Calculations on Al$_{2}$MgS$_{4}$ in C2/m with r²SCAN+rVV10 yield a calculated minimum vertical gap between the valence and conduction bands of 2.80 eV. When Al2MgS4 (Pnma) is measured, the band gap is 4.14 eV (single crystal, 300 K, optical energy gap).
With the Bethe-Salpeter equation (on r²SCAN's bands), we obtain for Br2Cl in C2 a Bethe-Salpeter binding energy E$_{b}$ of the first singlet exciton of 1.102 eV, a first bright exciton energy above S$_{1}$ of 0.000 meV, a total oscillator strength of the first bright excitonic transition of 1.21 per nm³, a lowest bright exciton oscillator strength for optimally polarised light of 3.6 per nm³ and a singlet–triplet energy gap ΔE$_{ST}$ of 503.4 meV.
Calculations on ZrTeSe in P3m1 with optB86b-vdW yield a ρ$_{calc}$ of 5.98 g/cc, a decomposition energy (negative if stable) of 2 meV/atom and a DOS at the Fermi level of 0.23 per eV per atom.
With DFT-PBE, we obtain for LiI in Fm$\bar{3}$m (remark: doubtful: the result may owe much to the strain of another method's geometry) an electron effective mass of 0.57 mₑ.
Calculations on K$_{3}$SbS$_{4}$ in Cmc2$_{1}$ with r²SCAN+rVV10 yield a ρ$_{calc}$ of 2.69 g/cc, a decomposition energy (negative if stable) of -42 meV/atom and a cohesive energy of the solid of 3.31 eV per atom.
Calculations on brucite (MgH$_{2}$O$_{2}$) (at 6 GPa) with PBE+D3(BJ) yield a V/N of 7.3 A^3/atom. Measurements on MgH2O2 (P-3m1) at ambient pressure find a volume of 8.20 Å³/atom (diffraction).
With DFT-PBEsol, we obtain for AlNb$_{12}$SiSb$_{2}$(110) surface in Fm$\bar{3}$ a surface energy σ of 2.24 J/m2.
Calculations on CuSiSe$_{2}$Cl in Pmn2$_{1}$ with r²SCAN+D4 yield a V/N of 23.1 A^3/atom.
Calculations on CeSi in Pnma with DFT-r2SCAN yield a calculated electronic band gap of 0.00 eV. In experiments on CeSi (Pnma), the band gap is 0 eV (FeB type, a metal, no gap).
With r²SCAN+rVV10, we obtain for Al$_{2}$Th in P6/mmm a largest intraband plasma frequency of 2.20 eV and a ratio of the highest to the intermediate plasma energy ħω_p of 1.0.
With r²SCAN+rVV10, we obtain for BiTmPbS$_{4}$ in Pnma (remark: 4f moments left out) a magnetic moment of 0.00 μB per atom.
Calculations on NaCl-type SrO with DFT (LDA) yield a K$_{0}$ of 105 GPa. Experiment gives it a bulk modulus of 91.3 GPa (powder).
Calculations on 4H-SiC, doped with 10^18 cm⁻³ Be, grown at 1900 °C with anion share 1 with VASP (PBEsol) yield an acceptor level measured from the valence-band edge of 0.293 eV, a log10(compensating charge concentration [cm^-3]) of 16.64, a log10 of the solid solubility limit in atoms/cm³ of 18.31 and a chemical-potential supersaturation of -0.0772 eV.
Calculations on Nb$_{4}$Hf$_{3}$Ba$_{8}$O$_{24}$ in P$\bar{3}$m1 with DFT-HSE06 yield a calculated minimum vertical gap between the valence and conduction bands of 4.67 eV, a calculated electronic band gap E$_{g}$ with SOC included of 4.63 eV, a ρ$_{calc}$ of 7.07 g/cc and a decomposition energy (negative if stable) of -2 meV/atom.
Calculations on ordered MgHf$_{0.5}$Zr$_{0.5}$O$_{3}$ in I4/m with DFT-PBE yield a calculated electronic band gap of 2.12 eV.
With DFT-PBEsol, we obtain for ScInN2 in P3m1 a lowest optical phonon frequency at Γ (imaginary shown as negative) of 121.8 cm⁻¹, a relative permittivity ε$_{r}$ (electronic contribution, averaged over directions) of 6.910 and a n$_{avg}$ (long-wavelength limit, mean over directions) of 2.629.
With DFT-HSE06, we obtain for SnInTlTe$_{4}$ in I$\bar{4}$ a calculated minimum vertical gap between the valence and conduction bands of 1.75 eV.
With vdW-DF-cx, we obtain for Hf2TiSnS8 in Cm (remark: doubtful: it includes the strain energy of another functional's geometry) an enthalpy of formation of -1.38 eV per atom.
Calculations on AgCa in P4/mmm with PET-OMAD-S (machine-learned potential) (remark: doubtful: the cell and its end members may not have kept one structure) yield an enthalpy of mixing ΔH$_{mix}$ with respect to pure Fm$\bar{3}$m calcium and Fm$\bar{3}$m silver of -290.3 meV/atom.
With DFT-r2SCAN, we obtain for AlLuRbF$_{7}$ in Cmcm an enthalpy of formation of -3.85 eV per atom.
With DFT-r2SCAN, we obtain for In$_{2}$Pt$_{8}$As in P4/mmm a magnetic moment of 0.00 μB per atom.
Calculations on CaPt2 in P63/mmc with derived from the RPA on formation and cohesion (on PBEsol's orbitals) yield a ΔE$_{f}$ per Ca atom (RPA) of -2.58 eV.
With rev-vdW-DF2, we obtain for Hf$_{2}$N$_{2}$S in P$\bar{3}$m1 (at 6 GPa) a calculated smallest valence-to-conduction band gap at the same k-point of 2.009 eV.
Calculations on rock-salt ZrC in Fm$\bar{3}$m ((001) in-plane biaxial strain of -1.5%) with DFT (LDA) yield a lowest optical phonon frequency at Γ (imaginary shown as negative) of 423.9 cm⁻¹.
Calculations on AsCl$_{5}$ in Pmmn with DFT-HSE06 yield a calculated minimum vertical gap between the valence and conduction bands of 2.64 eV.
With DFT-HSE06, we obtain for CaHf(PO4)2 in C2/m a calculated minimum vertical gap between the valence and conduction bands of 6.24 eV and a ρ$_{calc}$ of 4.26 g/cc.
With DFT-PBEsol, we obtain for HfNbN2 in P-6m2 (remark: doubtful: it includes the strain energy of another functional's geometry) an enthalpy of formation of -1.56 eV per atom.
With DFT (LDA), we obtain for GeSi4C5 in I-4 (-3% uniaxial strain along [110]) a m$_{h}$* (harmonic average over directions) of 0.508 mₑ, a strain energy of 12.08 meV/atom and a longitudinal stress in uniaxial tension (+) or compression (−) of -12.37 GPa.
With DFT-r2SCAN, we obtain for MgIr2Ga4 in P4/mmm a magnetic moment of 0.00 μB per atom.
With DFT-r2SCAN, we obtain for Ca2Sn2GeTe5 in R-3m a V/N of 31.4 A^3/atom.
Calculations on Ni$_{2}$CaSi in Cmcm with r²SCAN, for the best-conducting or the mean polarisation (remark: above a zero of ε1 at 5.02 eV that is too damped to count) yield a lowest plasmon energy ħω_p (highest-conductivity or averaged polarization) of 15.09 eV.
Calculations on ZrMg$_{2}$Li in P$\bar{6}$m2 with DFT-r2SCAN yield an enthalpy of formation of 0.04 eV per atom.